In5AlN4As2 (P3m1)
functional: PET-OMAD-S (machine-learned potential)
second-order elastic constant C44: 16.09 GPa
Poisson's ratio (Voigt–Reuss–Hill average): 0.397
empirically estimated Vickers hardness: 3.096 GPa
longitudinal acoustic velocity (polycrystalline average): 4.405 km/s
isotropic aggregate VS: 1.823 km/s
ΘD (elastic): 233.9 K

Mo2Ti3Mn (R-3m)
functional: SevenNet-l3i5 (machine-learned potential)
second-order elastic constant C44: 30.80 GPa
Poisson's ratio (Voigt–Reuss–Hill average): 0.405
longitudinal acoustic velocity (polycrystalline average): 5.189 km/s
isotropic aggregate VS: 2.075 km/s
ΘD (elastic): 281.2 K

WCu4 intermetallic (I4/m)
functional: MACE-MPA-0 (machine-learned potential)
remark: doubtful: it relaxed to a cell whose proportions differ from the given one's by over 8%
second-order elastic constant C44: 91.00 GPa
Poisson's ratio (Voigt–Reuss–Hill average): 0.359
longitudinal acoustic velocity (polycrystalline average): 4.688 km/s
isotropic aggregate VS: 2.199 km/s
ΘD (elastic): 316.2 K

In3AlPSb3 (R3m)
functional: MACE-MPA-0 (machine-learned potential)
second-order elastic constant C44: 16.80 GPa
Poisson's ratio (Voigt–Reuss–Hill average): 0.319
empirically estimated Vickers hardness: 2.872 GPa
longitudinal acoustic velocity (polycrystalline average): 3.783 km/s
isotropic aggregate VS: 1.950 km/s
ΘD (elastic): 205.1 K

2H-Ag
functional: SevenNet-l3i5 (machine-learned potential)
second-order elastic constant C44: 19.31 GPa
Poisson's ratio (Voigt–Reuss–Hill average): 0.389
longitudinal acoustic velocity (polycrystalline average): 3.492 km/s
isotropic aggregate VS: 1.487 km/s
ΘD (elastic): 190.8 K
measured: Ag (Fm-3m): longitudinal speed of sound 3.65 km/s (polycrystal, 295 K), transverse speed of sound 1610 m/s (298 K); Ag (fcc, Fm-3m): Debye temperature 225 K (bulk value); Ag (phase not stated): Poisson's ratio 0.37 (drawn, annealed)

Ti5In2Sb (titanium indium antimonide) (I4/mmm)
functional: PET-OMAD-S (machine-learned potential)
second-order elastic constant C44: 76.66 GPa
Poisson's ratio (Voigt–Reuss–Hill average): 0.312
longitudinal acoustic velocity (polycrystalline average): 4.891 km/s
isotropic aggregate VS: 2.555 km/s
ΘD (elastic): 325.8 K

WSi (tungsten silicide) (P4/nmm)
functional: MACE-MPA-0 (machine-learned potential)
second-order elastic constant C44: 166.0 GPa
Poisson's ratio (Voigt–Reuss–Hill average): 0.257
longitudinal acoustic velocity (polycrystalline average): 6.460 km/s
isotropic aggregate VS: 3.693 km/s
ΘD (elastic): 504.6 K

Zr2C (zirconium carbide) (P-3m1)
functional: PET-MAD-S 1.6 (machine-learned potential)
second-order elastic constant C44: 41.81 GPa
Poisson's ratio (Voigt–Reuss–Hill average): 0.239

TaRuAl (I4mm)
functional: PET-MAD-S 1.6 (machine-learned potential)
second-order elastic constant C44: 103.4 GPa
Poisson's ratio (Voigt–Reuss–Hill average): 0.270
longitudinal acoustic velocity (polycrystalline average): 5.188 km/s
isotropic aggregate VS: 2.911 km/s
ΘD (elastic): 389.8 K

ilmenite-type ZnTiO3 (R-3)
functional: rigid-ion Morse (force field)
second-order elastic constant C44: 46.66 GPa
Poisson's ratio (Voigt–Reuss–Hill average): 0.309
longitudinal acoustic velocity (polycrystalline average): 7.135 km/s
isotropic aggregate VS: 3.751 km/s
ΘD (elastic): 572.9 K

BaAgSb (barium silver antimonide) (P-6m2)
functional: r2SCAN
second-order elastic constant C44: 19.72 GPa
Poisson's ratio (Voigt–Reuss–Hill average): 0.249
longitudinal acoustic velocity (polycrystalline average): 3.525 km/s
isotropic aggregate VS: 2.038 km/s
ΘD (elastic): 212.1 K

MgAgBi intermetallic (P4/nmm)
functional: PET-MAD-S 1.6 (machine-learned potential)
second-order elastic constant C44: 7.32 GPa
Poisson's ratio (Voigt–Reuss–Hill average): 0.393
longitudinal acoustic velocity (polycrystalline average): 2.872 km/s
isotropic aggregate VS: 1.208 km/s
ΘD (elastic): 141.8 K

Pt2AgSe3 (platinum silver selenide) (P-3m1)
functional: PBEsol
second-order elastic constant C44: 20.28 GPa
Poisson's ratio (Voigt–Reuss–Hill average): 0.349
longitudinal acoustic velocity (polycrystalline average): 3.126 km/s
isotropic aggregate VS: 1.506 km/s
ΘD (elastic): 186.0 K

TiNbC (R3m)
functional: PET-OMAD-S (machine-learned potential)
second-order elastic constant C44: 28.28 GPa
Poisson's ratio (Voigt–Reuss–Hill average): 0.358

LiYbAg2Sb2 (P-3m1)
functional: PET-OMat-S (machine-learned potential)
second-order elastic constant C44: 16.34 GPa
highest Γ-point phonon frequency of the simulation cell: 272.6 cm⁻¹
Poisson's ratio (Voigt–Reuss–Hill average): 0.365
longitudinal acoustic velocity (polycrystalline average): 3.285 km/s
isotropic aggregate VS: 1.515 km/s
ΘD (elastic): 181.3 K

Ba2Zn intermetallic (I4/mcm)
functional: PET-MAD-S 1.6 (machine-learned potential)
second-order elastic constant C44: 7.41 GPa
Poisson's ratio (Voigt–Reuss–Hill average): 0.269
longitudinal acoustic velocity (polycrystalline average): 2.556 km/s
isotropic aggregate VS: 1.438 km/s
ΘD (elastic): 135.5 K

Zr4Au3In (P4/mmm)
functional: SevenNet-0 (machine-learned potential)
second-order elastic constant C44: 35.81 GPa
Poisson's ratio (Voigt–Reuss–Hill average): 0.448
longitudinal acoustic velocity (polycrystalline average): 3.516 km/s
isotropic aggregate VS: 1.075 km/s
ΘD (elastic): 132.7 K

BaPdO3 (barium palladium oxide) (P6_3mc)
functional: MACE-MPA-0 (machine-learned potential)
second-order elastic constant C44: 16.75 GPa
Poisson's ratio (Voigt–Reuss–Hill average): 0.302
longitudinal acoustic velocity (polycrystalline average): 4.046 km/s
isotropic aggregate VS: 2.157 km/s
ΘD (elastic): 285.2 K

Ti3SnN2 (titanium tin nitride) (P6_3/mmc)
functional: PET-MAD-S 1.6 (machine-learned potential)
second-order elastic constant C44: 103.0 GPa
Poisson's ratio (Voigt–Reuss–Hill average): 0.253
longitudinal acoustic velocity (polycrystalline average): 6.753 km/s
isotropic aggregate VS: 3.885 km/s
ΘD (elastic): 551.4 K